Task: estimate the GGA-PBEsol result for Li2ZnCdAs2 (space group P-4m2).
Answer: average linear CTE at 300 K 16.37 ×10⁻⁶ K⁻¹, average Grüneisen parameter at 300 K 1.345, constant-pressure heat capacity (Cp) at 300 K 140.76 J/(mol K) and 298.15 K entropy 193.56 J/(mol K)

Q: What does DFT-LDA give for AlB2-type HfB2 (space group P6/mmm) (at 10 GPa)?
A: The lowest q = 0 optical phonon frequency ν_opt (minus sign if imaginary) is 479.1 1/cm, the average linear CTE at 300 K is 3.841 ×10⁻⁶ K⁻¹, the linear thermal expansivity normal to the c-axis at 300 K is 3.160 ×10⁻⁶ K⁻¹, the αc at 300 K is 5.203 ×10⁻⁶ K⁻¹, the average Grüneisen parameter at 300 K is 1.320 and the constant-pressure heat capacity (Cp) at 300 K is 46.29 J/(mol K).
In the lab, HfB2 (C32, P6/mmm) at ambient pressure shows a linear thermal expansion coefficient of 5.3 10⁻⁶/K. In the lab, HfB2 (P6/mmm) at ambient pressure shows a linear thermal expansion coefficient of 5.2 10⁻⁶/K (in the basal plane, 300 K, high-temperature X-ray powder diffraction), a linear thermal expansion coefficient of 6.81 10⁻⁶/K (polycrystal, along c, 298 to 1023 K, high-temperature X-ray diffraction) and a heat capacity of 49.44 J/(mol K) (295.76 K, zone-refined sample).

Task: estimate the GGA-PBEsol result for Sc2AgRh (space group P4/mmm).
Answer: average linear CTE at 300 K 12.54 ×10⁻⁶ K⁻¹, average Grüneisen parameter at 300 K 1.992, constant-pressure heat capacity (Cp) at 300 K 99.16 J/(mol K) and 298.15 K entropy 149.68 J/(mol K)

Q: What does PBEsol, harmonic, at constant volume give for Tl2Ag2TeS (space group Pmn2_1)?
A: The harmonic Cv(298 K) from PBEsol is 147.0 J/(mol K).

Q: What does PBEsol, quasi-harmonic to first order, at constant pressure give for LaIrSi3 (space group I4mm)?
A: The PBEsol specific heat at constant pressure at 300 K is 114.5 J/(mol K).
Experiment gives it a heat capacity of 106 J/(mol K) (BaNiSn3-type tetragonal, ceramic, 300 K, relaxation calorimetry).

Task: estimate the a learned potential, quasi-harmonic to first order, at constant pressure, on a structure that the potential relaxed and DFT didn't result for Y2MgRh (space group Fm-3m).
Answer: heat capacity at constant pressure at 300 K by a learned potential 97.2 J/(mol K)

Q: What does r2SCAN+D4, quasi-harmonic to first order, at constant pressure, with the electrons' part, if any give for Y6Bi2Se5S7 (space group Pm)?
A: The r2SCAN isobaric heat capacity at 300 K is 474 J/(mol K).

Task: estimate the PET-OMAD-S (machine-learned potential) result for Tl2Bi2TeSe3 (space group Cm).
Answer: average linear CTE at 300 K 22.30 ×10⁻⁶ K⁻¹, average Grüneisen parameter at 300 K 1.722, constant-pressure heat capacity (Cp) at 300 K 203.60 J/(mol K) and 298.15 K entropy 421.92 J/(mol K)